Compound; Space group; Case; Theory; Remark; Result; experiment
Cd3Ga2GeO8; Cm, no. 8; -; LDA; -; "calculated max. energy gap near EF 0.448 eV; calculated highest occupied to lowest unoccupied eigenvalue gap 0.448 eV"; -
Ba4MgSbO8; Cmmm, no. 65; 121Sb Mössbauer effect; r2SCAN; -; antimony isomer shift referenced to InSb 7.99 mm/s; -
a-As40Se43Te17; -; -; r2SCAN+rVV10; a learned potential made the glass; "high-frequency dielectric constant 10.2; zero-frequency dielectric constant 15.2"; -
KNaMg2Si4O10F2; C2/m; at 600 K; r2SCAN; -; "lattice thermal conductivity κL in the a direction 5.8 W/(m K); lattice thermal conductivity along [010] 6.0 W/(m K); phonon thermal conductivity parallel to c 0.94 W/(m K)"; -
La4Sn2Si; C2/m; -; HSE06; -; calculated energy band gap 0.00 eV; -
CaAl2Se2S2; Cccm; -; r2SCAN; -; "electron Fröhlich coupling constant 2.35; e⁻ polaron binding energy 79 meV; Fröhlich polaron coupling constant for holes 2.05; polaron binding energy for holes 71 meV; hole-polaron mass m_pol 1.2 m₀; effective longitudinal optical phonon frequency 33 meV"; -
GaGeSe; R-3m, no. 166; 300 K; r2SCAN+rVV10; -; "median vg (heat carriers, lowest-κ direction) 1.3 km s⁻¹; median lifetime of the phonons responsible for heat conduction along the hardest heat-flow direction 180 ps"; -
Na2Tm2US6; C2/m, no. 12; -; r2SCAN; 4f levels left out; "energy above the hull (EAH) 25 meV per atom; D_calc 5.02 g cm⁻³; total moment (4f moments not included) 0.00 μB per formula unit"; -
Ca8RhAg2; C2/m, no. 12; -; r2SCAN; -; number of electrons outside the atoms per formula unit 0.33; -
LaRu2Al2B; P4/mmm, no. 123; -; r2SCAN; -; "highest phonon frequency ω_max 684 cm⁻¹; phonon band centre 262 cm⁻¹; equivalent Debye temperature for the first phonon frequency moment 503 K; largest phonon band gap 101 cm⁻¹; ZPVE 48.8 meV per atom; constant-volume specific heat capacity at 298 K 0.316 kJ/(kg K)"; -
CsGdZnS3; Cmcm, no. 63; -; r2SCAN+rVV10; -; "largest sphere-integrated spin magnetisation 6.96 μB; E(best non-AM order) − E(best AM order) -1.5 meV per magnetic atom"; -
Ba2SnSbSe5; Cmc21, no. 36; -; r2SCAN+rVV10; -; total DOS at the Fermi energy calculated with SOC 0.17 per eV per atom; -
Mo2C on GaAs(001); -; -; r2SCAN; -; areal energy density of the interface 1.79 J/m^2; -
amorphous Ge47Se40Te13; -; -; r2SCAN+rVV10; a learned potential made the glass; "material density 4.951 g cm⁻³; modulus of elasticity 27.991 GPa; average CN 2.940; average distance between bonded atoms 2.545 Å; ΔEf -0.089 eV/atom"; -
ordered Ta1.5Nb2.5Pt; Amm2, no. 38; applied [010]–[100] shear of +2.4%; HSE06; -; "electronic density of states near the Fermi level (within about 0.2 eV) 0.840 states/eV per atom; energy relative to the unstrained structure 1.716 meV per atom; tangential stress 1.165 GPa"; -
Ru3PtAl4; Pmmm, no. 47; -; r2SCAN; -; average volume per atom 13.4 Å³/atom; -
NiP; Cmc21, no. 36; -; r2SCAN; the crystal is unstable; energy released in the reaction with solid sulfur 0.48 eV per S atom; -
Sc2Al3Ge; R-3m, no. 166; -; r2SCAN; -; "Ge 4p orbital occupancy per atom 3.1; DOS-weighted average of E − EF over occupied Ge 4p states -4.04 eV"; -
Fm-3m CdF2(110) on P2/c InTaO4(110); -; -; r2SCAN+rVV10; -; "interface separation energy 2.11 J/m^2; closest atomic contact across the interface 2.15 Å; interfacial dipole energy -0.730 eV"; -
InCl4; C2/m, no. 12; -; r2SCAN+rVV10; -; "effective electron mass at 7° to the a direction 0.84 m₀; electron effective mass me* at 7° from the (001) normal 5.5 m₀"; -
AgIn2; P63/mmc, no. 194; -; HSE06; -; average volume per atom 22.8 Å³/atom; AgIn2 (I4/mcm): volume 22.17 Å³/atom (diffraction)
film of cubic InSb(110) on tetragonal InGaAs2(112) [zincblende (110)]; -; -; r2SCAN+rVV10; -; "interface separation energy 0.639 J/m^2; closest atomic contact across the interface 2.66 Å; interfacial dipole energy -0.139 eV"; -
Zr3InN; Pm-3m, no. 221; -1% strain applied along the [001] axis; r2SCAN; -; "D_calc 7.266 g cm⁻³; mean NN distance 2.437 Å; shortest N–neighbor distance in the first coordination shell 2.232 Å; longest center-to-vertex distance in the N coordination polyhedron 2.270 Å; average transverse strain 0.676 %"; -
Li5URh6; Cmmm; -; r2SCAN; -; "volume-specific absorption cross-section σ_abs/V of a small sphere in H₂O (400–700 nm) 13 μm²/μm³; volume-specific absorption cross-section σ_abs/V of a small sphere in H₂O (700–1350 nm) 4.6 μm²/μm³"; -
SrSnO3/LaAl0.25Sc0.75O3 on AgTaO3(001); -; -; a dielectric-dependent hybrid+SOC; this method failed a lab check: barrier for electrons; conduction band discontinuity ΔEc (positive if higher in LaAl0.25Sc0.75O3) 2.480 eV; -
CsScBr4; P-1, no. 2; -; r2SCAN; -; phonon thermal conductivity κph in the direction where it is highest, from the Boltzmann equation with r2SCAN at 300 K 0.47 W/(m K); -
BiMgVO5; P21/c; -; r2SCAN; -; enthalpy of formation -2.36 eV/atom; -
C14H14N2O5; P-1, no. 2; -; r2SCAN+rVV10; -; "effective mass of electrons at an angle of 10° to the crystallographic b axis 2.7 m₀; effective mass of electrons at an angle of 11° to the normal of the (100) plane 11 m₀"; -
Cd3SiO5; P4/nmm, no. 129; -; r2SCAN; -; "vibrational frequency with the highest IR intensity 895 cm⁻¹; IR intensity of the most intense mode 1722 km/mol; total intensity of the IR-active modes 5678 km/mol; highest polar LO phonon frequency 1012 cm⁻¹"; -
CsCl-type MgRh; -; -; r2SCAN; -; "λep 0.19; relative contribution of the three lowest phonon branches to λ 88 %; superconducting transition temperature 0.00 K; anisotropic superconducting transition temperature 0.00 K; electronic specific heat coefficient γ including electron-phonon enhancement 2.5 mJ/(K² mol of formula units); D(EF) including both spins 0.45 per eV per atom"; -
Ag2In3Sn; Fmm2; -; r2SCAN-L; doubtful; energy of mixing ΔE_mix (reference states: AgIn2 and AgSn2, both in space group I4/mcm) -13.62 meV per atom; -
Cs2AuBr7; I4/mmm, no. 139; -; HSE06; -; calculated energy band gap 1.89 eV; -